Simulation summary

Compound  Symmetry  System  Theory  Remark  Result  experimental value
rhombohedral Al6Ga12Zn  R-3  -  r2SCAN meta-GGA  -  orbital-resolved DOS at E_F for Zn 3d (eV⁻¹ per Zn atom) 0.015; orbital-resolved DOS at E_F for Ga 4s (eV⁻¹ per Ga atom) 0.11; orbital-resolved DOS at E_F for Ga 4p (eV⁻¹ per Ga atom) 0.25; orbital-resolved DOS at E_F for Al 3p (eV⁻¹ per Al atom) 0.22  -
trigonal PtBiRaO6  P312  -  r2SCAN meta-GGA  -  theoretical band gap 0.1 eV  -
monoclinic lanthanum phosphate  -  -  rVV10  -  B_0 113 GPa  bulk modulus = 125 GPa (single crystal, high-pressure single-crystal X-ray diffraction)
cubic GaRhRuSc  F-43m  -  r2SCAN meta-GGA  -  N(E_F) 0.61 per eV per atom  -
EuAgSb  P63/mmc  -  r²SCAN+rVV10  -  zz component of the Sb electric-field-gradient tensor in its principal axis system -14.1 ×10²¹ V/m²; η_Q(Sb) 0.00; absolute value of eQV_zz/h at the antimony nucleus 185 MHz; highest ν_NQR(Sb) 55.5 MHz  -
rhombohedral magnesium sulfide (MgS)  R3m  -  r2SCAN meta-GGA  -  electron DOS mass m_de 0.28 m_0; conduction band effective density of states N_c at 300 K 3.7e+18 cm⁻³; spacing of the two lowest CBs 1.18 eV; hole mass 1.8 m_0; hole density-of-states effective mass 2.8 m_0; effective density of states for holes at T = 300 K 1.2e+20 cm⁻³  -
rhombohedral HgMgF6  R-3  -  r2SCAN meta-GGA  -  effective mass of holes in the a–b plane 21 m_0; hole mass parallel to the c-axis 10 m_0  -
wurtzite gallium nitride  P63mc  substitutional B impurity at the Ga site  HSE06 hybrid DFT  -  net magnetic moment of the defect with charge +1 1 Bohr magnetons; net magnetic moment of the defect with charge 0 0 Bohr magnetons  -
cubic Ga4Rh4Ba3  I-43m  -  r2SCAN meta-GGA  -  modulus of rigidity 28.2 GPa; E 75.8 GPa; Poisson ratio 0.34; theoretical density 7.44 g cm⁻³; incompressibility K 80.7 GPa; universal elastic anisotropy (A_U) 0.00  -
tetragonal Ca2SrBaSb2O  I4mm  (001) in-plane biaxial strain of -3.6%, no out-of-plane cell relaxation  PBEsol0  -  lowest Γ-point phonon frequency excluding acoustic modes (imaginary reported as negative) 67.85 1/cm  -
triclinic IrP2O5  P-1  -  r2SCAN meta-GGA  -  cell volume per atom 13 Å3/atom  -
gamma-Sr2GeSe4  -  substitutional Ni impurity at the Ge site  HSE06 hybrid DFT  -  E(-1/-2) - E_VBM 1.48 eV; E_CBM - E(-1/-2) 1.22 eV  -
CsHg3Bi  Cmcm  (001) surface  r²SCAN+rVV10  -  E_vac − E_F 3.7 eV  -
SnPdSe3  -  nanosheet  DFT-LDA  -  E_vac − E_F 5.3 eV  -
Ti3Ga/SiGe(110)  -  -  r2SCAN meta-GGA  -  interfacial energy σ 0.18 J/m²  -
tetragonal IrCoLaP2  I-4m2  -  r2SCAN meta-GGA  -  orbital-resolved DOS at E_F for La 5d (eV⁻¹ per La atom) 0.59; orbital-resolved DOS at E_F for La 4f (eV⁻¹ per La atom) 0.099; orbital-resolved DOS at E_F for Co 3d (eV⁻¹ per Co atom) 0.76; orbital-resolved DOS at E_F for Ir 5d (eV⁻¹ per Ir atom) 0.50; orbital-resolved DOS at E_F for P 3p (eV⁻¹ per P atom) 0.30  -
triclinic In3ZnSbTe4  P1  fixed ZnIn3AsTe4 cell  r2SCAN meta-GGA  without LO-TO splitting  highest-frequency Γ mode without LO–TO splitting 196 1/cm  -
tetragonal thorium tetrachloride (ThCl4)  I41/a  -  HSE06 hybrid DFT  -  theoretical direct band gap 5.40 eV; theoretical E_gap with SO coupling 5.36 eV; theoretical direct band gap with SOC 5.41 eV  -
hexagonal WSi2  P6222  As on Si's site, in the growth that favours it most  r²SCAN with HSE06 band edges  further charges may be stable  midgap formation energy 1.97 eV  -
ε-tantalum nitride  P-62m  electron transport  r²SCAN + spin-orbit coupling  The undoped crystal's own electrons and holes change the coefficient by 10 μV/K or more up to 10²⁰ per cm³ at 300 K, up to 10²¹ at 600 K and up to 10²¹ at 900 K, and the second set's often at heavier doping and lower temperature too. Those values hang on the overlap, and on giving electrons and holes the same relaxation time. r2SCAN can close a real gap. HSE06 gives these bands no gap  900 K Seebeck coefficient when doped to 1e+18 carriers per cubic centimeter -3 μV K⁻¹; 900 K Seebeck coefficient when doped to 1e+19 carriers per cubic centimeter -3 μV K⁻¹; 900 K Seebeck coefficient when doped to 1e+20 carriers per cubic centimeter -4 μV K⁻¹; 900 K Seebeck coefficient when doped to 1e+21 carriers per cubic centimeter -7 μV K⁻¹  -
BSeF  R3m  at 300 K  r²SCAN+rVV10  -  C_V/V 1.94 MJ/(m³ K)  -
tetragonal Zn2Au4Ni  I4/mmm  -  r2SCAN meta-GGA  -  modulus of rigidity 45.2 GPa; E 122 GPa; Poisson ratio 0.35; theoretical density 14.1 g cm⁻³; incompressibility K 136 GPa; universal elastic anisotropy (A_U) 0.52  -
tetragonal Al2PtRhFe2Ti2  P-4m2  -  r2SCAN meta-GGA  metallic, and in good metals electrons carry most of the heat  Pugh's ratio B/G 2.10; speed of longitudinal sound waves 5.77 km/s; transverse wave speed c_T 3.11 km/s; average sound speed v_avg 3.48 km/s; Θ_D 435 K; minimal lattice thermal conductivity (k_min) 1.2 W/(m·K)  -
Be6SiO8  Pmn21  temperature: 300  Boltzmann equation in r²SCAN  -  mean κ_lat at T = 300 K obtained by solving the phonon Boltzmann equation with r2SCAN force constants 88.54 W/(m·K); lowest directional κ_L at 300 K (r2SCAN) 66.1 W/(m·K); highest-to-lowest directional ratio of lattice thermal conductivity κ_l at 300 K obtained by solving the BTE with r2SCAN force constants 1.82; mean phonon Γ/ω at 300 K (r2SCAN BTE) 0.25 %; off-diagonal share of the lattice thermal conductivity at 300 K from r2SCAN Boltzmann transport 0.66 %  -
ZrWMo14  Cmmm  -  r2SCAN meta-GGA  -  imaginary dielectric function ε_2 (interband only) at 3 eV 23; imaginary dielectric function ε_2 (interband only) at 5 eV 18  -
MnGeSe3  R-3  -  r²SCAN+rVV10  -  zz component of the Mn electric-field-gradient tensor in its principal axis system -1.31 ×10²¹ V/m²; η_Q(Mn) 0.00; absolute value of eQV_zz/h at the manganese nucleus 10.5 MHz; highest ν_NQR(Mn) 3.14 MHz; zz component of the Ge electric-field-gradient tensor in its principal axis system -5.79 ×10²¹ V/m²; η_Q(Ge) 0.00  -
tetragonal SiS2  I-42d  +0.5% uniaxial strain along [100]  r2SCAN meta-GGA  -  lowest Γ-point phonon frequency excluding acoustic modes (imaginary reported as negative) 124.2 1/cm  -
Ti6InGa  P-6m2  -  MS2  -  density of states within about 0.2 eV of the Fermi energy 0.860 states/eV per atom  -
trigonal HgCd2Mg3Se6  P3m1  -  DFT (PBEsol)  -  Debye characteristic temperature from elastic data 189.9 K  -
tetragonal MnZn2MgS4  I-42m  -  r2SCAN meta-GGA  -  E_form -1.2 eV atom⁻¹  -
trigonal BiMg2CaP  P3m1  -  r²SCAN+rVV10  -  average electron effective mass 0.42 m_0  -
rhombohedral Al4Ga3As7  R3m  -  DFT (PBEsol)  -  lowest Γ-point phonon frequency excluding acoustic modes (imaginary reported as negative) 35.17 1/cm  -